Calculated properties

Calculations on rhombohedral TiNiCa2O6 (R-3) with r²SCAN+U yield a 50 K vibrational entropy of 8 J/(mol K), a 100 K vibrational entropy of 38 J/(mol K), a 200 K vibrational entropy of 116 J/(mol K), a 298 K vibrational entropy of 184 J/(mol K), a 600 K vibrational entropy of 335 J/(mol K) and a 1000 K vibrational entropy of 456 J/(mol K).

Calculations on K2C2O4 (Pbam) with DFT-r2SCAN yield a 50 K vibrational entropy of 18.4 J/(mol K), a 100 K vibrational entropy of 62.4 J/(mol K), a 200 K vibrational entropy of 132.0 J/(mol K), a 298 K vibrational entropy of 182.4 J/(mol K), a 600 K vibrational entropy of 288.8 J/(mol K) and a 1000 K vibrational entropy of 379.2 J/(mol K).

As measured, Co2B (I4/mcm) has a Sommerfeld coefficient of 13.401 mJ/(mol K²) and a density of 8100 kg/m³. Calculations on orthorhombic dicobalt boride (Co2B) (Pnma) with DFT-r2SCAN yield an energy above the ground-state hull of 104 meV atom⁻¹, a cohesive energy Ec of 5.30 eV/atom, a N(EF) of 0.83 per eV per atom, a band value of the electronic specific heat coefficient of 5.85 mJ/(mol K²) and a density ρ of 8.20 g/cm^3.

With DFT-r2SCAN, we obtain for hexagonal Ga3RhSc2 (P6_3/mmc) an energy above the ground-state hull of 36 meV atom⁻¹, a cohesive energy Ec of 4.48 eV/atom, a N(EF) of 0.25 per eV per atom, a band value of the electronic specific heat coefficient of 3.54 mJ/(mol K²) and a density ρ of 6.69 g/cm^3.

With DFT-r2SCAN, we obtain for Sc2Co6B (I4/mmm) an energy above the ground-state hull of 113 meV atom⁻¹, a cohesive energy Ec of 4.91 eV/atom, a N(EF) of 0.42 per eV per atom, a band value of the electronic specific heat coefficient of 8.91 mJ/(mol K²) and a density ρ of 7.08 g/cm^3.

Calculations on hexagonal Zn2Ni3La (P6/mmm) with DFT-r2SCAN yield an energy above the ground-state hull of 0.0 meV atom⁻¹, a cohesive energy Ec of 3.84 eV/atom, a N(EF) of 0.44 per eV per atom, a band value of the electronic specific heat coefficient of 6.24 mJ/(mol K²) and a density ρ of 8.09 g/cm^3.

Measurements on Os2Lu (P63/mmc) find a Sommerfeld coefficient of 14.49 mJ/(mol K²) (from the heat capacity, on a polycrystal). With DFT-r2SCAN, we obtain for hexagonal Laves phase Os2Lu an energy above the ground-state hull of 0.0 meV atom⁻¹, a cohesive energy Ec of 7.26 eV/atom, a N(EF) of 0.96 per eV per atom, a band value of the electronic specific heat coefficient of 6.78 mJ/(mol K²), a density ρ of 17.79 g/cm^3 and a formation energy per atom including spin-orbit coupling of -0.446 eV/atom.

Calculations on orthorhombic Y4AsTe3 (Cmmm) with r²SCAN, harmonic yield a high-to-low edge ratio of the lowest-lying vibrational band gap at the r2SCAN level (1 if no gap opens) of 1, a r2SCAN zero-point vibrational energy of 23.0 meV atom⁻¹ and a r2SCAN phonon entropy Sph(298 K) of 323.2 J/(mol K).

With PBEsol+DMFT, we obtain for cubic NiCu3 (Pm-3m) a linear specific heat coefficient γ of 5.836 mJ/(mol K²).

Calculations on tetragonal FeWV (P4/nmm) with DFT-r2SCAN yield an energy above the ground-state hull of 54 meV atom⁻¹, a cohesive energy Ec of 5.83 eV/atom, a N(EF) of 0.44 per eV per atom, a band value of the electronic specific heat coefficient of 3.09 mJ/(mol K²), a density ρ of 11.68 g/cm^3 and a formation energy per atom including spin-orbit coupling of -0.051 eV/atom.

Calculations on orthorhombic AlIn2Sr3 (Pnma) with DFT-r2SCAN yield an energy above the ground-state hull of 40 meV atom⁻¹, a cohesive energy Ec of 2.73 eV/atom, a N(EF) of 0.52 per eV per atom, a band value of the electronic specific heat coefficient of 7.38 mJ/(mol K²) and a density ρ of 4.03 g/cm^3.

Experimentally, TiN (Fm-3m) has a linear thermal expansion coefficient of 9.35 10⁻⁶/K (298 to 1373 K) and a standard entropy of 30.263 J/(mol K) (298 K). Experimentally, TiN (rock-salt, Fm-3m) has a heat capacity of 37.07 J/(mol K) (298 K). Calculations on TiN (Pm-3m) with PET-OMAD-S (machine-learned potential) yield a lowest q = 0 optical phonon frequency ν_opt (minus sign if imaginary) of 172.9 1/cm, an isotropically averaged linear thermal expansion coefficient (TEC) at 300 K of 12.15 ppm/K, a thermodynamic Grüneisen parameter γth at 300 K of 2.558, a Cp (300 K) of 42.14 J/(mol K) and an entropy at 298.15 K of 39.46 J/(mol K).

With DFT-r2SCAN, we obtain for tetragonal NiMnBaP2 (I-4m2) an energy above the ground-state hull of 42 meV atom⁻¹, a cohesive energy Ec of 4.26 eV/atom, a N(EF) of 0.38 per eV per atom, a band value of the electronic specific heat coefficient of 4.45 mJ/(mol K²) and a density ρ of 5.35 g/cm^3.

With DFT-r2SCAN, we obtain for Sr2Ag5Al3 (Ibam) an energy above the ground-state hull of 60 meV atom⁻¹, a cohesive energy Ec of 3.10 eV/atom, a N(EF) of 0.38 per eV per atom, a band value of the electronic specific heat coefficient of 8.9 mJ/(mol K²) and a density ρ of 6.01 g/cm^3.

Calculations on tetragonal ordered Hg0.5Cd0.5Te (P-4m2) with r²SCAN+rVV10 yield an equilibrium volume at 300 K of 34.81 Å^3/atom, a ρ(300 K) of 6.78 g/cm^3, a static bulk modulus of 43 GPa, an incompressibility at 0 K of 42 GPa, an incompressibility at 300 K of 42 GPa and a Cp(300 K) of 49.0 J/(mol K).

Calculations on Al-substituted AuSn (1 of 10 Sn sites) with DFT-r2SCAN yield a relative volume of formation of 2.42 %, an energy of formation ΔEf of -0.1995 eV/atom and an energy relative to the lowest-energy decomposition products of 0.0144 eV/atom.

With PBEsol+DMFT, we obtain for HfTiCN (R3m) (on the lattice of VTiCN) a linear specific heat coefficient γ of 2.468 mJ/(mol K²).

With PBEsol+DMFT, we obtain for the (110) cubic InFe2Nb surface (Fm-3m) (4.3 Å film) a linear specific heat coefficient γ of 59.48 mJ/(mol K²).

Calculations on cubic ordered GaAs0.25P0.75 (P-43m) with DFT-r2SCAN yield an equilibrium volume at 300 K of 21.00 Å^3/atom, a ρ(300 K) of 4.42 g/cm^3, a static bulk modulus of 84 GPa, an incompressibility at 0 K of 82 GPa, an incompressibility at 300 K of 82 GPa and a Cp(300 K) of 44.4 J/(mol K).

With PBEsol+DMFT, we obtain for cubic NiMn2Cr (Fm-3m) (+1.2% biaxial strain in the (001) plane) a linear specific heat coefficient γ of 60.12 mJ/(mol K²).

With DFT-r2SCAN, we obtain for tetragonal SnGaIn2Ag (P4/nmm) an energy above the ground-state hull of 137 meV atom⁻¹, a cohesive energy Ec of 2.66 eV/atom, a N(EF) of 0.40 per eV per atom, a band value of the electronic specific heat coefficient of 4.70 mJ/(mol K²), a density ρ of 7.53 g/cm^3 and a formation energy per atom including spin-orbit coupling of 0.099 eV/atom.

With PBEsol+DMFT, we obtain for monoclinic NiRh4Ru (Pm) a linear specific heat coefficient γ of 31.716 mJ/(mol K²).

With r²SCAN+rVV10, we obtain for orthorhombic ordered MgTe0.75S0.25 (Pmn2_1) a 50 K vibrational entropy of 11.0 J/(mol K), a 100 K vibrational entropy of 26.4 J/(mol K), a 200 K vibrational entropy of 51.8 J/(mol K), a 298 K vibrational entropy of 69.4 J/(mol K), a 600 K vibrational entropy of 102.8 J/(mol K) and a 1000 K vibrational entropy of 128.0 J/(mol K).

With PBEsol+DMFT, we obtain for tetragonal Zn2RhSc2La (I4mm) a linear specific heat coefficient γ of 11.664 mJ/(mol K²).